r2SCAN+rVV10 with the gap of HSE06, with independent particles predicts that orthorhombic BaCaPb in Pnma has a largest principal value of the long-wavelength refractive index n$_∞$ of 3.99 and an oscillator energy in the single-oscillator model of refractive index dispersion of 1.5 eV.
r2SCAN+rVV10 predicts that amorphous (HfO$_2$)$_{0.541}$(Al$_2$O$_3$)$_{0.176}$(SiO$_2$)$_{0.282}$ (remark: a learned potential made the glass) has a phonon heat capacity C$_v$(100 K) in the harmonic approximation of 0.142 J/g·K, a phonon heat capacity C$_v$(150 K) in the harmonic approximation of 0.222 J/g·K, a phonon heat capacity C$_v$(200 K) in the harmonic approximation of 0.288 J/g·K, a phonon heat capacity C$_v$(250 K) in the harmonic approximation of 0.341 J/g·K, a phonon heat capacity C$_v$(300 K) in the harmonic approximation of 0.383 J/g·K and a phonon heat capacity C$_v$(400 K) in the harmonic approximation of 0.440 J/g·K.
r2SCAN with HSE06 band edges gives C on P's site in Be2Sn2As3P in C2 an acceptor level (0/-) above E$_v$ of 0.03 eV and an acceptor level (0/-) below E$_c$ of 1.33 eV.
HSE06 predicts that rhombohedral Sb$_2$TeS$_2$ in R3m has a computed VBM–CBM gap of 0.9 eV.
r2SCAN with HSE06 band edges gives substitutional C on the N site in tetragonal cadmium germanium nitride in I$\bar{4}$2d (equilibrated with the crystal's decomposition phases) a formation energy (E$_F$ = E$_g$/2) of 3.12 eV.
r2SCAN gives tetragonal ThZn$_4$ in I4/mmm an electric field gradient V$_{zz}$ at Th of 21.2 ×10²¹ V/m², a Th quadrupolar asymmetry parameter η$_Q$ of 0.00, a magnitude of e²qQ/h at the Th site of 1595 MHz and a highest Th NQR frequency of 479 MHz.
r2SCAN gives MgGa2Te4 in I422 (at 6 GPa) a lattice parameter a of 7.529 Å, a lattice parameter c of 6.455 Å, a mass density of 6.119 g/cc, a ⟨d$_{NN}$⟩ of 2.679 Å, a distance from tellurium to the closest atom in its first coordination shell of 2.596 Å and a longest center-to-vertex distance in the Te coordination polyhedron of 2.596 Å.
r2SCAN predicts that tetragonal BaAu$_4$In$_4$ in P4$_2$/nmc has a cell volume per atom of 25 Å³/atom.
evGW0@r2SCAN gives trigonal Pb$_3$STe$_2$ in P$\bar{3}$m1 a computed VBM–CBM gap of 1.0 eV.
r2SCAN+U gives monoclinic Cu$_3$TiO$_4$ in C2/m a K$_0$ of 108 GPa.
r2SCAN + spin-orbit coupling gives electrons in Ca2Ga2SiO6(OH)2 in I-42m a Seebeck coefficient at 300 K and a carrier concentration of 1e+18 cm⁻³ of -394 μV/K, a Seebeck coefficient at 300 K and a carrier concentration of 1e+19 cm⁻³ of -204 μV/K and a Seebeck coefficient at 300 K and a carrier concentration of 1e+20 cm⁻³ of -64 μV/K.
Experimentally, LuMn6Ge6 (P6/mmm) has an ordered moment of 1.86 μB (for Mn, 300 K, neutron powder diffraction). r2SCAN gives hexagonal LuMn$_6$Ge$_6$ in P6/mmm a highest spin moment in any atom-centred sphere of 2.43 μ_B and an altermagnetic stabilisation energy, min E$_{other}$ − min E$_{AM}$ of -187 meV per magnetic atom.
r2SCAN predicts that cubic SrEuZrTiO$_6$ in F$\bar{4}$3m has a minimum titanium–oxygen bond distance d$_{min}$ of 1.95 Å, a minimum zirconium–oxygen bond distance d$_{min}$ of 2.07 Å, a minimum europium–oxygen bond distance d$_{min}$ of 2.84 Å and a minimum strontium–oxygen bond distance d$_{min}$ of 2.84 Å.
r2SCAN gives orthorhombic MgPdF$_4$ in Cmmm a shear modulus μ of 32.1 GPa, a Young modulus of 87.4 GPa, a Poisson coefficient of 0.36, a mass density of 4.57 g/cc, a hydrostatic bulk modulus of 103 GPa and an elastic anisotropy index Aᵁ of 4.6.
r2SCAN gives tetragonal Co$_8$Zn in I4/mmm a spectral width of the indefinite-permittivity range of 0.00 eV and an average imaginary part of the interband relative permittivity (800–2500 nm) of 40.
r2SCAN+rVV10 predicts that rhombohedral RbTlAl$_2$Br$_8$ in R$\bar{3}$ has a conduction-band effective mass of 0.51 m_0.
r2SCAN gives EuCo5 in P6/mmm an electronic DOS g(E$_F$) of 0.88 per eV per atom.
PBE+D3 predicts that Li3BO3 in P21/c (remark: of the electrons alone, at long wavelengths) has a refractive index (RI) of 1.63 and a birefringence Δn of 0.0773.
r2SCAN+rVV10 gives rhombohedral Cs$_4$La$_3$YS$_8$ in R$\bar{3}$m an electron density-of-states effective mass of 0.98 m_0, a CB effective density of states at 300 K of 2.4e+19 per cm³, a ΔE to next CB of 0.01 eV, a hole mass of 1.5 m_0, a density of states effective mass of holes of 3.4 m_0 and an effective density of states for holes at T = 300 K of 1.6e+20 per cm³.
r2SCAN gives cubic La$_6$Mg$_{23}$As in Fm$\bar{3}$m a real part ε$_1$ of the complex permittivity for 633 nm light of -14 and an imaginary part of the relative permittivity at 633 nm of 20.
DD-r2SCANH predicts that Ag substituting for Ir in IrN2 in P21/c (1 in 16) has a computed largest E$_g$ near the Fermi energy of 0.218 eV and a computed highest occupied to lowest unoccupied eigenvalue gap of 0.218 eV.
PBEsol gives monoclinic ordered ZnS$_{0.6}$Te$_{0.4}$ in C2 a hole eff. mass (directional harmonic avg.) of 0.309 m_0, a Voigt–Reuss–Hill shear modulus of 29.75 GPa, an isotropic Young's modulus in the Voigt–Reuss–Hill (VRH) scheme of 77.41 GPa, a max. Γ phonon freq. (computed cell) of 312.8 cm⁻¹, a polycrystalline Poisson's ratio ν (Hill average) of 0.301 and a longitudinal wave speed c$_L$ in a polycrystal of 4.553 km/s.
r2SCAN predicts that orthorhombic W$_2$CoB$_2$ in Immm has a ρλ along the worst axis of 14.7 ×10⁻¹⁶ Ω m².
r2SCAN gives a neutral vacant La site (12-fold site) in monoclinic La$_2$Ni$_3$Ga$_2$ in P2$_1$/m (28-site supercell) a N(E) within ~0.4 eV of E$_F$ of 0.616 states/eV per atom.